Calculated properties

crystal; space group; system; method; mean linear thermal expansion coefficient at 300 K [10⁻⁶/K]; mean Grüneisen parameter at 300 K; heat capacity at constant pressure at 300 K [J/(mol K)]; entropy at 298.15 K [J/(mol K)]; lab value
Mg7CaGe4; P-43m, cubic; -; PBEsol; 15.67; 1.373; 284.5; 368.5; -
ordered NbAs0.5P1.5; Cm, monoclinic; -; PBEsol; 5.712; 1.201; 65.73; 68.25; -
Mg5Na; P-62m, hexagonal; -; PBEsol; 26.79; 1.449; 148.74; 202.26; -
Ga4SbN3; P-43m, cubic; -; PBEsol; 6.831; 1.019; 172.56; 207.36; -
rock-salt SrS; Fm-3m; -; PBEsol; 13.34; 1.450; 48.10; 67.92; linear thermal expansion coefficient = 14 10⁻⁶/K (rock salt, 298 K), heat capacity = 48.7 J/(mol K) (298 K), standard entropy = 68.2 J/(mol K) (cubic, 298 K)
CdS; Cmc21, orthorhombic; -; PBEsol; 2.985; 0.356; 46.32; 73.04; "CdS (P63mc): Grüneisen parameter = 0.61 (298 K), heat capacity = 46.2 J/(mol K), standard entropy = 69 J/(mol K) (298 K); CdS (hexagonal, P63mc): linear thermal expansion coefficient = 4 10⁻⁶/K (300 K)"
Mg4PbGe; P4/mmm; -; PBEsol; 17.41; 1.465; 144.12; 205.14; -
NaCl-type LiBr; -; -; PET-OMAD-S (machine-learned potential); 38.37; 1.734; 49.94; 72.44; linear thermal expansion coefficient = 48.9 10⁻⁶/K (295 K, compiled room-temperature measurements), Grüneisen parameter = 1.88 (NaCl structure, 298 K, thermal expansion data), heat capacity = 48.91 J/(mol K) (298 K), standard entropy = 74.1 J/(mol K) (cubic, 298 K)
Al; I4/mmm; -; PBEsol; 19.45; 2.029; 23.85; 26.88; "Al (Fm-3m): linear thermal expansion coefficient = 23.6 10⁻⁶/K (wrought), Grüneisen parameter = 2.18 (293 K), standard entropy = 28.3 J/(mol K) (298.15 K, evaluated compilation); Al (fcc, Fm-3m): heat capacity = 24.3 J/(mol K) (298 K)"
fcc Ir; Fm-3m; -; PBEsol; 6.085; 2.469; 24.86; 35.02; linear thermal expansion coefficient = 6.5 10⁻⁶/K (fcc, 293 to 373 K), Grüneisen parameter = 1.97, heat capacity = 25.1 J/(mol K) (298.15 K, evaluated compilation), standard entropy = 35.505 J/(mol K) (298.15 K)
Ta; Im-3m, cubic; external pressure of 12 GPa; PET-OMAD-S (machine-learned potential); 6.999; 1.911; 24.46; 40.38; "Ta (Im-3m) at ambient pressure: Grüneisen parameter = 1.67; Ta (bcc, Im-3m) at ambient pressure: linear thermal expansion coefficient = 6.6 10⁻⁶/K, heat capacity = 25.3 J/(mol K) (298 K), standard entropy = 9.9 cal/(mol K)"
Al2SbP; P-4m2; -; PET-OMAD-S (machine-learned potential); 3.626; 0.474; 87.72; 110.08; -
ordered BaSe0.5S0.5; P4/mmm, tetragonal; -; PBEsol; 13.99; 1.511; 49.48; 85.40; -
In3GaSb4; P-43m; -; PET-OMAD-S (machine-learned potential); 6.458; 0.684; 193.60; 344.80; -
zinc-blende ZnTe; -; -; PBEsol; 7.912; 0.855; 48.32; 81.50; linear thermal expansion coefficient = 8.2 10⁻⁶/K (300 K), Grüneisen parameter = 0.07 (zincblende, low-temperature limit, from thermal expansion), heat capacity = 49.7 J/(mol K) (zincblende, 298 K), standard entropy = 77.8 J/(mol K) (zincblende, 298 K)
rock-salt ZrC; Fm-3m, cubic; external pressure of 16 GPa; PBEsol; 3.869; 1.392; 36.16; 29.80; "ZrC (Fm-3m) at ambient pressure: heat capacity = 37.9 J/(mol K) (298 K), standard entropy = 7.96 cal/(mol K) (single crystal, 298.15 K); ZrC (NaCl type, Fm-3m) at ambient pressure: linear thermal expansion coefficient = 6.6 10⁻⁶/K (283 to 773 K)"
B2 AgMg; -; -; PBE; 22.46; 2.011; 49.92; 78.48; linear thermal expansion coefficient = 21 10⁻⁶/K (293 K), heat capacity = 50.2 J/(mol K) (298 K)
PtIr3; Pm-3m, cubic; -; PET-OMAD-S (machine-learned potential); 7.725; 2.707; 97.64; 142.08; Pt0.25Ir0.75 (alloy, Fm-3m): linear thermal expansion coefficient = 7.38 10⁻⁶/K (295 to 378 K, push-rod dilatometry)
CuBe; R-3m, rhombohedral; -; PET-OMAD-S (machine-learned potential); 14.76; 1.677; 42.28; 46.00; -
NbHf3C4; Pm-3m, cubic; -; PBEsol; 5.702; 1.772; 152.08; 153.28; -
fcc Pd; -; external pressure of 4 GPa; PBEsol; 9.337; 2.172; 25.42; 35.05; "Pd (Fm-3m) at ambient pressure: heat capacity = 25.8 J/(mol K) (273 to 373 K, mean, 99.5% commercial purity), standard entropy = 37.57 J/(mol K) (298.15 K); Pd (fcc, Fm-3m) at ambient pressure: linear thermal expansion coefficient = 11.6 10⁻⁶/K (293 to 373 K), Grüneisen parameter = 2.23"
B2 GaRh; -; -; PBEsol; 10.79; 2.326; 48.84; 66.50; -
Mg3As2; C2/m; -; PBEsol; 16.45; 1.522; 118.40; 159.20; -
B2 CuY; -; -; PET-OMAD-S (machine-learned potential); 14.14; 1.526; 49.58; 85.10; -